Computed values

| crystal | space group | system | experiment | functional | result |
|---|---|---|---|---|---|
| B1 CaS | - | +0.75% biaxial strain in the (001) plane | unstrained CaS (Fm-3m): volume 23.03 Å³/atom (diffraction) | LDA | V/N 21.8 Å^3/atom |
| LiLa2TaO6 | C2/m | - | - | an optimally tuned hybrid with spin-orbit coupling | computed band gap E_g 6.11 eV |
| (SF3)(BF4) | R3m | - | - | r2SCAN+D4 | ρ 2.27 g/cc; energy above the convex hull of competing phases 11 meV per atom |
| vacancy-ordered double perovskite Rb2SnCl6 | - | at 0.5 GPa | Rb2SnCl6 (Fm-3m) at ambient pressure: optical gap 4.42 eV (powder, diffuse reflectance) | GW (G0W0@PBE) | computed minimum direct energy gap 4.988 eV |
| 3R-Nb2CS2 | - | - | - | r2SCAN+D3 | ρ 5.54 g/cc; total DOS at the Fermi energy 0.16 per eV per atom |
| CaZn2N2 | P-3m1 | - | - | r²SCAN | total magnetic moment per atom 0.00 μB/atom |
| B2 RuAl | - | - | volume 13.39 Å³/atom (diffraction) | AM05 | V/N 13.2 Å^3/atom |
| PuRu2Si2 | I4/mmm | - | - | r²SCAN | total magnetic moment per atom 0.00 μB/atom |
| KBaBr3 | R-3 | - | - | r2SCAN+rVV10 | V/N 41.2 Å^3/atom |
| HfZr2Cr | Pmmm | - | - | GGA-PBEsol | DOS near E_F (about ±0.2 eV) 1.481 states/eV per atom; ⟨v_F⟩ 3.244 10⁵ m/s; electron spin polarization in an energy window around E_F -17.12 %; largest atomic spin magnetic moment 2.238 μB |
| Na7Fe3O4S4 | P-4 | - | - | r²SCAN | ρ 2.86 g/cc; energy above the convex hull of competing phases 43 meV per atom; atomization energy per atom 3.89 eV per atom |
| AuBiAsBr | R3m | 2D form, 2 layers | - | PBE+D3(BJ) | cleavage energy 0.46 J m-2 |
| YNi2P2 | I4/mmm | - | - | GGA-PBE | DOS near E_F (about ±0.2 eV) 0.299 states/eV per atom |
| La2ZnSb4 | P-4m2 | - | - | r2SCAN+rVV10 | E_form -0.95 eV per atom |
| LiAl(CN2)2 | C2/m | - | - | r²SCAN | ρ 2.42 g/cc; energy above the convex hull of competing phases 35 meV per atom; atomization energy per atom 5.56 eV per atom |
| As2O3Te2Cl8 | I-4 | - | - | r2SCAN+D4 | E_form -0.92 eV per atom |
| PbTeI6 | R3 | gap: HSE06, wavelength: 589, thickness: 500 | - | PBE with spin-orbit coupling, by independent particles and with the shift to HSE06's gap, at long wavelengths | zero-frequency IPA refractive index n(0) including spin–orbit interaction 3.06; zero-frequency IPA birefringence including spin–orbit interaction 0.007 |
| Ru2VSi | Fm-3m | - | - | r²SCAN | E_form -0.64 eV per atom |
| Rb2SnPo5 | I4/mcm | - | - | r2SCAN+rVV10 | computed smallest valence-to-conduction band separation at the same k-point 0.56 eV |
| LaBiOS2 | P4/nmm | - | band gap 1.1 eV (layered BiS2-type, ceramic, 300 K, ultraviolet photoemission) | HSE | computed smallest valence-to-conduction band separation at the same k-point 1.25 eV |
| Rb2SBr6 | Fm-3m | - | - | r2SCAN+rVV10 | ρ 4.11 g/cc; energy above the convex hull of competing phases 3 meV per atom; atomization energy per atom 2.46 eV per atom |
| NiRhH2 | R-3m | - | - | GGA-PBEsol | E_form -0.07 eV per atom |
| SrZn5 | P6/mmm | on the lattice of LaZn5 | - | PBEsol+D3(BJ) | DOS near E_F (about ±0.2 eV) 0.344 states/eV per atom |
| NaLi2P | Fm-3m | - | - | PET-OMat-S (machine-learned potential) | bulk modulus B 39 GPa |
| KCaBi | P4/nmm | - | - | HSEsol | computed band gap E_g 1.44 eV |
| ordered Sc0.5In0.5N | C2/m | +1.6% biaxial strain in the (001) plane | - | GGA-PBEsol | effective mass of electrons 0.15 m_0 |
| Cs2Po | Fm-3m | - | - | r²SCAN | total magnetic moment per atom 0.00 μB/atom |
| BaF | P4/nmm | - | - | vdW-DF3-opt2 | E_form -2.95 eV per atom |
| BaBi2O6 | P-31m | - | - | r2SCAN+rVV10 | ρ 6.98 g/cc; energy above the convex hull of competing phases 8 meV per atom; atomization energy per atom 4.26 eV per atom |
| K2LiCuSe2 | P-4m2 | - | - | r²SCAN | E_form -1.08 eV per atom |
| CsSrPSe4 | Pnma | - | - | r2SCAN+rVV10 | V/N 31.4 Å^3/atom |
| AlB2-type ZrB2 | P6/mmm | - | - | linear response in PBEsol | λ 0.11 |